Crystal, Space group, Case, Method, "ΔG_pbx (pH 7, 1.23 V) [eV per atom]", "Dissolved plus gaseous atom fraction on an O- and H-free basis (pH = 7, E = 1.23 V) [%]", "V(O-containing solid products)/V(parent) at pH 7, E = 1.23 V"
RuOsSi₂, Fm3̄m, pH: 7, "a Pourbaix diagram (r2SCAN, with tabulated energies of ions and oxides)", 5.53, 75, 0.6